Simulation summary

compound	space group	system	functional	result	experimental value
rock-salt InSb	Fm-3m	-	DFT (PBEsol)	calculated density 7.143 g cm⁻³; ⟨dNN⟩ 3.018 Å; cell parameter a 6.037 Å; minimum nearest-neighbour distance for In 3.018 Å	InSb (F-43m): density = 5.775 g/cm³ (298 K)
Eu₂FeN₂H₂	I4/mmm, tetragonal	-	r2SCAN meta-GGA	bulk modulus K 125 GPa	-
KAu₃S₂	P3̄m1, trigonal	-	r²SCAN+rVV10, averaged at 300 K	average hole effective mass 0.46 m_0	-
solid solution of 20 mol% MoS₂ in WS₂, Ta-doped at a level of 10^20.55 cm⁻³, after growth at 1025 °C with anion share 0.7	-	-	VASP (PBEsol)	log10 of the hole concentration in cm⁻³ 20.55; supersaturation (μ − μ_sat) -0.305 eV	-
Lu₄C₃	I4̄3d, cubic	-	HSE06 hybrid DFT	net magnetic moment μ 0.00 μ_B/atom	-
CdTe	-	pressure: 4 GPa	DFT-LDA	calculated bandgap 0.90 eV	CdTe (F-43m) at ambient pressure: band gap = 1.44 eV
AlCl₃	C2/m, monoclinic	pressure: 1 GPa	r2SCAN meta-GGA	calculated bandgap 5.71 eV	-
Rh3Pb2Sn	P6/mmm	-	r2SCAN meta-GGA	calculated density 11.38 g cm⁻³; energy relative to competing phases 62 meV/atom; crystal binding energy relative to isolated atoms 4.41 eV/atom; N(EF) 0.31 per eV per atom	-